Calculations on YPt2CuGa in I-4m2 with r2SCAN meta-GGA yield an ε_2^inter(0.5 eV) of 70, an ε_2^inter(0.75 eV) of 65, an ε_2^inter(1 eV) of 53, an ε_2^inter(1.25 eV) of 22, an ε_2^inter(1.5 eV) of 15 and an ε_2^inter(2 eV) of 12.
Calculations on Zn3InGaO6 in Cm, No. 8 with r2SCAN meta-GGA yield a d_NN(Ga–O) of 1.81 Å, a d_NN(Zn–O) of 1.93 Å and a d_NN(In–O) of 2.17 Å.
With r2SCAN meta-GGA, we obtain for SrScMgPt2 in I-4m2 a ρλ figure of merit along the worst transport axis of 25.5 ×10⁻¹⁶ Ω m².
Calculations on CaCuW2O8 in P-1 with r²SCAN+U yield an unsigned on-site spin magnetic moment (Cu, w/ SOC) of 0.70 μB.
With r2SCAN meta-GGA, we obtain for 211 MAX phase V2AlC a modulus of the aluminum nuclear quadrupole coupling e²Qq/h of 12.2 MHz, a highest nuclear quadrupole resonance frequency of aluminum of 3.65 MHz, an EFG tensor eigenvalue V_zz for C of 0.14 ×10²¹ V/m² and an asymmetry parameter of the electric field gradient at C of 0.00.
Calculations on Cu3VSeS3 in R3m (at 600 K) with r2SCAN meta-GGA yield a frequency at which the normalised accumulated lattice thermal conductivity reaches 50% of 41 cm-1 and a frequency at which the normalised accumulated lattice thermal conductivity reaches 90% of 71 cm-1.
Calculations on the (0001) facet of SrCe2N3 in P63/mmc, No. 194 with r2SCAN meta-GGA yield a work function φ of 2.86 eV.
In the lab, LaCuOS (P4/nmm) shows a band gap of 3.1 eV (ZrCuSiAs type). Calculations on LaCuOS in P4/nmm, No. 129 with DFT (PBEsol) yield a calculated bandgap of 1.53 eV.
With r²SCAN shifted to the HSE06 gap, we obtain for Ra2CaCu2HgO6 in P4/mmm, No. 123 a n_⊥c (λ = 589 nm) of 2.92 and an index of refraction for c-polarized light (589 nm) of 2.20.
Calculations on V8Rh in I4/mmm, No. 139 ([001] axis strained uniaxially by +2.4%) with r2SCAN meta-GGA yield a lowest zone-centre optic mode frequency (negative when imaginary) of 142.1 cm-1.
Measurements on BP (F-43m) find a density of 2.89 g/cm³. Measurements on BP (F-43m) find a smallest direct gap of 4.25 eV (film, photo- and electroreflectance). With HSE06 hybrid DFT, we obtain for zinc-blende BP in F-43m a calculated direct gap E_g^dir of 4.35 eV, a ρ_calc of 3.00 g/cc and an energy relative to competing phases of -303 meV per atom.
Calculations on In4S3SeTe2 in R3m (on the lattice of Sb4S3SeTe2) with rVV10 yield a lowest zone-centre optic mode frequency (negative when imaginary) of -122.7 cm-1.
Calculations on CsRbPdH4 in P-4n2, No. 118 with SOGGA yield an electron effective mass of 1.10 m_e.
Calculations on Ti2WNi in P4/mmm, No. 123 with r2SCAN meta-GGA yield an elastic modulus c11 of 252 GPa, an elastic modulus c12 of 182 GPa, an elastic modulus c13 of 122 GPa, an elastic modulus c33 of 277 GPa, an elastic modulus c44 of 59.4 GPa and an elastic modulus c66 of 61.1 GPa.
Calculations on KTl3In2Br6 in C2/m, No. 12 with r²SCAN+rVV10 yield an E above hull of 42 meV per atom, a cohesive energy per atom of 2.86 eV/atom, a ρ_calc of 5.30 g/cc and a formation energy per atom including spin-orbit coupling of -0.966 eV/atom.
With r²SCAN+U shifted to the HSE06 gap, we obtain for Mn3Nb6O11 in P-3m1, No. 164 a n_⊥c (λ = 589 nm) of 3.17 and an index of refraction for c-polarized light (589 nm) of 3.00.
With r²SCAN+rVV10, we obtain for AsS2 in P21, No. 4 (at 300 kelvin) a wavenumber below which modes carry 50% of the heat in a polycrystal with 100 nm grains of 38 cm-1 and a wavenumber below which modes carry 90% of the heat in a polycrystal with 100 nm grains of 70 cm-1.
Calculations on Ba2InGaO5 in Imma, No. 74 with r2SCAN meta-GGA yield an rms vibrational amplitude of Ga in the a direction at 298 K of 0.067 Å, a root mean square displacement (RMSD) of Ga along the crystallographic b axis at 298 K of 0.067 Å, a Ga c-axis RMS displacement at 298 K of 0.070 Å, an rms vibrational amplitude of O in the a direction at 298 K of 0.112 Å, a root mean square displacement (RMSD) of O along the crystallographic b axis at 298 K of 0.100 Å and an O c-axis RMS displacement at 298 K of 0.104 Å.
As measured, MgZn2 (η', distorted Ni2In (B8_2) type, P21/m) has a density of 4.34 g/cm³ (density from lattice constants, precipitate in Al-Zn-Mg alloy, electron diffraction). With r2SCAN meta-GGA, we obtain for eta-MgZn2 in P63/mmc a ρ_calc of 5.36 g/cc, an energy relative to competing phases of -21 meV per atom, a cohesive energy per atom of 1.72 eV/atom and a total DOS at the Fermi energy of 0.21 per eV per atom.
With r²SCAN+rVV10, we obtain for an YP(100)/TiS2(0001) stack (remark: this method failed a lab check: work of separation) an interface separation energy of 0.681 J/m2.
With r2SCAN meta-GGA, we obtain for Heusler UNi2Sn an elastic modulus c11 of 203 GPa, an elastic modulus c12 of 98.8 GPa and an elastic modulus c44 of 29.0 GPa.
With DFT (PBEsol), we obtain for the (001) facet of Ag8Cu in P-1, No. 2 (12.2 Å thick film) a surface energy per unit area of 1.20 J/m2.
Calculations on Fe2AgGa3 in P4/mmm, No. 123 (collinear AFM, moments changing sign from one (100) plane to the next) with PBEsol+SOC yield a D(E) averaged from about 0.4 eV below to about 0.4 eV above E_F of 0.850 states/eV per atom, a highest spin moment of any atom of 0.482 μB, a largest orbital moment magnitude on any atom of 0.040 μB and an energy relative to the ferromagnetically initialized state of 5.86 meV per Fe atom.
Calculations on TiSe2Br2 in C2/m, No. 12 (lattice fixed to that of ZrSe2Br2) with r²SCAN+D3(BJ) yield a lowest zone-centre optic mode frequency (negative when imaginary) of 52.25 cm-1.
With r2SCAN meta-GGA, we obtain for the point defect V_{Ir}^{0} in SrIrIn4 in Pmma, No. 51 (Ir-rich conditions) an unrelaxed E_form of 1.66 eV and a total magnetic moment change ΔM of 0.0 μB.
Calculations on trirutile CoTa2O6 with r²SCAN+U yield a root-mean-square displacement of Co along one axis at 298 K of 0.071 Å, a root-mean-square displacement of Ta along one axis at 298 K of 0.075 Å and a root-mean-square displacement of O along one axis at 298 K of 0.076 Å.
With r2SCAN meta-GGA, we obtain for Hf2CuN in Cmcm an average QTAIM charge of Hf of 1.55 e, an average QTAIM charge of Cu of -1.09 e and an average QTAIM charge of N of -2.01 e.
With HSE06 hybrid DFT, we obtain for the point defect Si_{Al} in Ga3AlO6 in P-1, No. 2 a donor level (+1/0) above E_v of 4.59 eV and a donor level (+1/0) below E_c of 0.04 eV.
With r2SCAN meta-GGA, we obtain for Ta4Co2N in Fd-3m, No. 227 a DOS at E_F with SOC of 0.50 per eV per atom and a cohesive energy including spin-orbit coupling of 6.90 eV/atom.
Calculations on V3CAs in Cmcm, No. 63 with r2SCAN meta-GGA yield a compression modulus of 201 GPa.
With r2SCAN meta-GGA, we obtain for the (10-11) facet of TiWN2 in P-6m2, No. 187 a surface energy per unit area of 2.69 J/m2.
With HSE06+SOC, we obtain for the InP/AlP0.25Sb0.75 heterojunction, coherently strained to (001)-oriented InP a conduction-band offset (AlP0.25Sb0.75 minus InP) of 0.551 eV, a valence-band offset (InP minus AlP0.25Sb0.75) of -0.657 eV, a calculated E_g(InP) of 1.384 eV and a calculated E_g(AlP0.25Sb0.75) of 1.278 eV.